First-principles data

Within r2SCAN+U, NiAl2CrO6 in P1, no. 1 is found to have a maximum magnetic moment on an individual atom of 1.72 μB, a spontaneous magnetization of 0.00 T and a magnetic energy difference ΔE = E_other − E_FM (lowest-energy other order) of -17 meV per magnetic atom.
Within optB88-vdW, Bi2TeCl in R-3m, no. 166 is found to have a V/N of 34.6 Å^3/atom.
CsFeS2 in I-4m2 was studied in DFT (PBE), where its V/N equals 25.8 Å^3/atom. As measured, CsFeS2 (Immm) has a volume of 28.79 Å³/atom (diffraction).
KIr4ZnP4 in I-4m2, no. 119 was studied in r2SCAN meta-GGA, where its V/N equals 18.6 Å^3/atom.
potassium antimonide in P6_3/mmc, no. 194 was studied in HSE06@PBE, where its theoretical minimum direct band gap equals 0.953 eV. As measured, K3Sb (P63/mmc) has a band gap of 1.1 eV (α).
Na8Zn2Tl3In3 in R3m, no. 160 was studied in r2SCAN meta-GGA, where its total magnetic moment per atom equals 0.00 μB per atom.
InGa2PAs2 in I-4m2 was studied in DFT-LDA, where its ΔE_f equals -0.29 eV per atom.
Within r2SCAN meta-GGA, Mn3Ge in I4mm, no. 107 is found to have a shear modulus μ of 62 GPa.
Within r2SCAN meta-GGA, NaHgP in P6_3/mmc, no. 194 is found to have a theoretical bandgap of 0.00 eV.
Na2IrH7 in Cmcm, no. 63 was studied in r2SCAN meta-GGA, where its V/N equals 10.4 Å^3/atom.
Within r2SCAN meta-GGA, ScMg2Al in Fm-3m, no. 225 is found to have a D_calc of 2.49 g/cm³, a decomposition energy ΔE_d (compound minus competing phases) of 210 meV/atom, a cohesive energy of the solid of 2.79 eV per atom and an electronic density of states at the Fermi level N(E_F) of 0.36 per eV per atom.
Mg2AgAu in Fm-3m, no. 225 was studied in r2SCAN meta-GGA, where its V/N equals 17.6 Å^3/atom.
chalcopyrite lithium indium telluride was studied in r2SCAN, of the electrons alone, at long wavelengths, where its double refraction equals 0.079 and its index of refraction equals 2.539.
Within r2SCAN+rVV10, Th7Te12 in P-6 is found to have a ΔE_f of -1.46 eV per atom.
Tl2AcAgTe3 in R3m, no. 160 was studied in r2SCAN+rVV10, where its theoretical bandgap equals 1.20 eV.
Within r2SCAN meta-GGA, Ta10Mo2Ni3 in Cmmm, no. 65 is found to have a total magnetic moment per atom of 0.00 μB per atom.
Within PET-MAD-S 1.6+D3(BJ) (machine-learned potential), Cs2HgO2 in I4/mmm, no. 139 is found to have a V/N of 27.9 Å^3/atom. Experiment gives it a volume of 27.46 Å³/atom (diffraction).
rock-salt barium telluride in Fm-3m, no. 225 (under biaxial strain of -2% in the (001) plane) was studied in HSEsol, where its theoretical minimum direct band gap equals 2.465 eV.
Within VASP (PBEsol), Nb-doped WS2 (10^19.2 cm⁻³) grown at 700 °C with an anion share of 0.7 is found to have a log10 p (cm^-3) of 18.61, an acceptor level measured from the valence-band edge of 0.110 eV, a base-10 logarithm of the equilibrium solubility in cm⁻³ of 20.61 and a μ − μ_sat of -0.702 eV.
Nb2Co3Ni in P63/mmc was studied in r2SCAN meta-GGA, where its ΔE_f equals -0.11 eV per atom.
Rb2PtGe2 in P-3m1, no. 164 was studied in DFT (PBEsol), where its minimum optical phonon frequency ω_min at the Γ point (imaginary modes negative) equals 18.58 1/cm.
r-TiAl2 (nonmagnetic calculation) was studied in r2SCAN meta-GGA, where its D_calc equals 3.59 g/cm³, its cohesive energy of the solid equals 4.43 eV per atom and its electronic density of states at the Fermi level N(E_F) equals 0.327 per eV per atom. Experiment gives TiAl2 (I41/amd) a density of 3.512 g/cm³ (X-ray density).
Within HSE06@PBE, platinum monosulfide in P4_2/mmc, no. 131 (under an applied pressure of 5 GPa) is found to have a theoretical bandgap of 1.51 eV. Experiment gives PtS (tetragonal, B17, P42/mmc) a band gap of 0.64 eV (polycrystal, thermal gap, p-type).
1T-Sc2CCl2 was studied in r2SCAN meta-GGA, where its D_calc equals 3.06 g/cm³, its decomposition energy ΔE_d (compound minus competing phases) equals -61 meV/atom and its cohesive energy of the solid equals 5.48 eV per atom.